Simulation summary

With MACE-MPA-0+D3(BJ) (machine-learned potential), we obtain for VTe (Cmcm) (-1% biaxial strain in the (001) plane) a volume of 20.2 Å³ per atom. Measurements on unstrained VTe (P63/mmc) find a volume of 20.61 Å³/atom (diffraction).